DFT results

When electrons as charge carriers in SrTeS2 (C2/c, #15) is calculated with HSE06 + SOC, the Seebeck coefficient (1e+18 cm⁻³ doping, 900 K) is -631 uV/K, the Seebeck coefficient (1e+19 cm⁻³ doping, 900 K) is -435 uV/K, the Seebeck coefficient (1e+20 cm⁻³ doping, 900 K) is -252 uV/K and the Seebeck coefficient (1e+21 cm⁻³ doping, 900 K) is -124 uV/K.
When Hf2V3Pt (R-3m, #166) is calculated with PBEsol+DMFT, the largest persistent d-electron local moment in the paramagnet is 0.239 μB, the largest instantaneous d-shell moment m_inst is 1.914 μB and the quasiparticle mass renormalization is 1.252.
When a (121)-oriented Ba2ScGaO5 surface (Imma, #74) (O-terminated, with 2 Ba beneath, from the bulk band edges) is calculated with DFT-HSE06, the valence band maximum below the vacuum level is 4.84 eV.
We ran DFT-r2SCAN on Ba12PtAu6 (R-3, #148) and found that its average Bader volume of Ba is 37.8 Å3, its average Bader volume of Pt is 47.9 Å3 and its average Bader volume of Au is 54.1 Å3.
When YAl2B28 (P1, #1) is calculated with DFT-r2SCAN, the Y 4d electron count per atom (filled states) is 1.8, the centre of gravity of the occupied Y 4d states with respect to the top of the valence band is -5.28 eV, the Al 3p electron count per atom (filled states) is 1.3, the centre of gravity of the occupied Al 3p states with respect to the top of the valence band is -8.33 eV, the B 2p electron count per atom (filled states) is 2.4 and the centre of gravity of the occupied B 2p states with respect to the top of the valence band is -5.89 eV.
When HfTa3Si2 (Fmm2, #42) is calculated with mBEEF, the electronic density of states near the Fermi level (within about 0.4 eV) is 0.536 states/eV per atom.
We ran DFT-r2SCAN on diffusion of interstitial H in C54 TiSi2 and found that its migration energy (Em) parallel to [1 1 0] is 0.39 eV and its activation barrier for 3D migration (upper bound) is 0.47 eV.
We ran DFT-r2SCAN on Pt2InSb (P-6m2) and found that its imaginary dielectric function ε2 (interband only) at 3 eV is 11 and its imaginary dielectric function ε2 (interband only) at 5 eV is 8.5.
We ran HSEsol on cubic Laves phase CeAl2 and found that its formation energy from the elements is -0.61 eV atom⁻¹. In experiments on it, the formation enthalpy is -150 kJ/mol (at 300 K, by direct isoperibol calorimetry).
We ran PET-OMat-S (machine-learned potential) on B4P3Sb (P3m1, #156) (uniaxially strained by +1% along [1-100]) and found that its minimum optical phonon frequency ω_min at the Γ point (imaginary modes negative) is 100.2 cm-1.
We ran DFT-r2SCAN on TiNbGe (P-62m, #189) and found that its Fermi-level DOS projected onto Ti 3d orbitals (per eV per Ti atom) is 0.93, its Fermi-level DOS projected onto Nb 4d orbitals (per eV per Nb atom) is 0.58, its Fermi-level DOS projected onto Ge 4s orbitals (per eV per Ge atom) is 0.006 and its Fermi-level DOS projected onto Ge 4p orbitals (per eV per Ge atom) is 0.067.
When CaNiCu (Cm, #8) is calculated with DFT-r2SCAN, the CIELAB lightness L* is 79, the color coordinate a* is 0.00, the CIE b* is 2 and the chroma (C*ab) is 2.
We ran DFT-r2SCAN on C40 VSi2 (P6222) (+0.75% shear strain between [11-20] and [1-100]) and found that its minimum optical phonon frequency ω_min at the Γ point (imaginary modes negative) is 158.5 cm-1.
When NbCrNi6 (Pmm2, #25) is calculated with DFT-r2SCAN, the maximum spin moment within an atomic sphere is 2.53 μB.
We ran DFT-r2SCAN on Sr2Ag2ZrS5 (C2/m, #12) and found that its energy separation ΔE to the next valence band is 0.31 eV.
When Sc2Hf2N (P4/mmm, #123) is calculated with DFT-r2SCAN (remark: the magnetic order is undecided), the magnetic moment per atom is 0.00 μB/atom.
When Ga2Al2Te5Se (P1, #1) is calculated with DFT-PBEsol, the hole effective mass mh* harmonically averaged over directions is 0.346 m_e, the Hill-averaged shear modulus GH is 17.29 GPa, the isotropic Young's modulus in the Voigt–Reuss–Hill (VRH) scheme is 42.57 GPa, the highest Γ-point phonon frequency of the simulation cell is 373.4 cm-1, the GaAlSe3–GaAlTe3 mixing energy (Cc endmembers as reference) is 4.069 meV atom⁻¹ and the ν_VRH is 0.231.
When CaYMgAl (F-43m, #216) is calculated with DFT-r2SCAN, the imaginary dielectric function ε2 (interband only) at 3 eV is 13 and the imaginary dielectric function ε2 (interband only) at 5 eV is 3.4.
We ran DFT-r2SCAN on MgGaON (Pca2_1, #29) and found that its highest linear electro-optical (Pockels) coefficient is 1.23 pm/V, its largest product of the cubed refractive index and the Pockels coefficient is 10.7 pm/V and its largest n³r divided by the dielectric constant along the field is 1.29 pm/V.
When KBaHg6 (P-6m2, #187) is calculated with DFT-r2SCAN, the abs. cross section per particle volume (small sphere in water, 400–700 nm) is 26 μm²/μm³ and the abs. cross section per particle volume (small sphere in water, 700–1350 nm) is 10 μm²/μm³.
When HfCuSn (P6_3mc, #186) (uniaxially strained by -2% along [1-100]) is calculated with MACE-MPA-0 (machine-learned potential), the cell volume per atom is 18.5 Å3/atom.
When Hf3Co (Cmcm, #63) is calculated with r2SCAN, from the Fermi surface, the average plasma frequency is 2.16 eV.
When DyNi2B2C (I4/mmm, #139) is calculated with DFT-r2SCAN, the plasma frequency ωp is 4.77 eV, the root-mean-square Fermi velocity is 4.09 ×10⁵ m/s, the electrical resistivity times electron MFP is 10.0 ×10⁻¹⁶ Ω m², the lowest Drude plasma frequency is 4.31 eV, the max. plasma freq. is 4.99 eV and the ρλ along the most favorable axis is 9.22 ×10⁻¹⁶ Ω m².
We ran r2SCAN+rVV10 on a (110)-oriented Te3Se surface (C2/m, #12) and found that its E_surf is 0.20 J/m^2.